MACE-MPA-0 (machine-learned potential) gives the strontium hafnium ruthenium oxide Sr₂HfRuO₆ (space group I4/m, No. 87) a lowest q = 0 optical phonon frequency ν_opt (minus sign if imaginary) of -36.36 cm-1.
DFT-PBEsol predicts that ScInGaN3 (space group P3m1) has a lowest q = 0 optical phonon frequency ν_opt (minus sign if imaginary) of 110.9 cm-1, a one-third of the trace of the high-frequency dielectric tensor of 9.397 and a polarization-averaged long-wavelength refractive index of 3.066.
PET-OMat-S (machine-learned potential) gives the hafnium niobium carbide HfNb₂C (space group P6₃/mmc, No. 194) a lowest q = 0 optical phonon frequency ν_opt (minus sign if imaginary) of 28.81 cm-1.
DFT-PBEsol gives the lithium iodide LiI (space group P6₃/mmc, No. 194) a lowest q = 0 optical phonon frequency ν_opt (minus sign if imaginary) of 60.71 cm-1.
AM05 gives Al₂CGe (space group P6₃/mmc, No. 194) a lowest q = 0 optical phonon frequency ν_opt (minus sign if imaginary) of 65.17 cm-1.
PET-OMat-S+D3(BJ) (machine-learned potential) gives the yttrium indium nitride YInN₂ (space group P4̄m2, No. 115) a lowest q = 0 optical phonon frequency ν_opt (minus sign if imaginary) of 128.8 cm-1, a mean phonon thermal conductivity κ_ph at a temperature of 300 K of 41.12 W/(m K), a phonon thermal conductivity perpendicular to the c-axis at room temperature of 47.33 W/(m K), a κ_L,c(300 K) of 28.71 W/(m K) and a direction-averaged lattice contribution to the thermal conductivity at room temperature with every element isotopically pure of 41.25 W/(m K).
DFT-r2SCAN gives HfTiSi4 (space group F222) a lowest q = 0 optical phonon frequency ν_opt (minus sign if imaginary) of 161.4 cm-1.
DFT-r2SCAN gives fluorite-type LuH2 (space group Fm-3m) (+1.5% biaxial strain in the (001) plane) a lowest q = 0 optical phonon frequency ν_opt (minus sign if imaginary) of 949.7 cm-1, a basal-plane resistivity due to electron-phonon scattering at room temperature of 14.58 μΩ-cm, a ρ_ph(300 K) along c of 15.00 μΩ-cm, a total EPC strength λ of 0.343 and an electron MFP at room temperature of 9.659 nm. In the lab, unstrained LuH2 (cubic fluorite, Fm-3m) shows a resistivity of 9.3 μΩ cm (295 K, four-probe resistivity).
DFT-PBE predicts that the indium gallium antimonide InGaSb₂ (space group P3m1, No. 156) (-3% [112̄0] uniaxial strain) has a lowest q = 0 optical phonon frequency ν_opt (minus sign if imaginary) of 32.19 cm-1.
DFT-PBEsol gives the magnesium oxide MgO (-0.8% [001] uniaxial strain) a lowest q = 0 optical phonon frequency ν_opt (minus sign if imaginary) of 385.2 cm-1.
DFT-r2SCAN gives Ti2IrAl (space group P4/mmm) a lowest q = 0 optical phonon frequency ν_opt (minus sign if imaginary) of 122.0 cm-1.
DFT-r2SCAN gives the titanium molybdenum nitride TiMoN (space group I4₁md, No. 109) a lowest q = 0 optical phonon frequency ν_opt (minus sign if imaginary) of 119.3 cm-1.
MACE-MPA-0 (machine-learned potential) gives B2 AuZn (space group Pm-3m) (+1% uniaxial strain along [111], other dimensions held) a lowest q = 0 optical phonon frequency ν_opt (minus sign if imaginary) of 115.0 cm-1.
DFT-PBE gives the barium gold sulfide BaAu₂S₂ (space group I4/mmm, No. 139) a lowest q = 0 optical phonon frequency ν_opt (minus sign if imaginary) of -104.4 cm-1.
PET-MAD-S 1.6 (machine-learned potential) gives cubic perovskite BaMoO₃ (15 GPa) a lowest q = 0 optical phonon frequency ν_opt (minus sign if imaginary) of 170.1 cm-1.
PET-OMat-S (machine-learned potential) predicts that Ga₄P₂AsSb (space group Amm2, No. 38) has a lowest q = 0 optical phonon frequency ν_opt (minus sign if imaginary) of 47.29 cm-1.
DFT-PBEsol predicts that AlBAs₂ (space group R3m, No. 160) (5 GPa) has a lowest q = 0 optical phonon frequency ν_opt (minus sign if imaginary) of 77.17 cm-1, a mean phonon thermal conductivity κ_ph at a temperature of 300 K of 56.62 W/(m K), a phonon thermal conductivity perpendicular to the c-axis at room temperature of 62.77 W/(m K) and a direction-averaged lattice contribution to the thermal conductivity at room temperature with every element isotopically pure of 57.04 W/(m K).
r2SCAN+D4 predicts that the indium aluminum phosphide InAlP₂ (space group P3m1, No. 156) has a lowest q = 0 optical phonon frequency ν_opt (minus sign if imaginary) of 79.81 cm-1.
DFT-r2SCAN predicts that WZ AlAs (same cell size and shape as GaAs) has a lowest q = 0 optical phonon frequency ν_opt (minus sign if imaginary) of 76.27 cm-1.
PET-MAD-S 1.6 (machine-learned potential) gives TiWCuAl (space group F-43m) a lowest q = 0 optical phonon frequency ν_opt (minus sign if imaginary) of 167.6 cm-1.
DFT (LDA) predicts that 2H-Ag has a lowest q = 0 optical phonon frequency ν_opt (minus sign if imaginary) of 75.35 cm-1.
non-SCC DFTB (tight binding) gives w-BN (space group P63mc) (+2% biaxial strain in the (10-10) plane) a lowest q = 0 optical phonon frequency ν_opt (minus sign if imaginary) of 446.3 cm-1.
GFN1-xTB (tight binding) predicts that beta-Sn (space group I4₁/amd, No. 141) (1.5 GPa) has a lowest q = 0 optical phonon frequency ν_opt (minus sign if imaginary) of -55.62 cm-1.
DFT-PBEsol gives tetragonal LaC2 (space group I4/mmm) (at 8 GPa) a lowest q = 0 optical phonon frequency ν_opt (minus sign if imaginary) of 324.1 cm-1.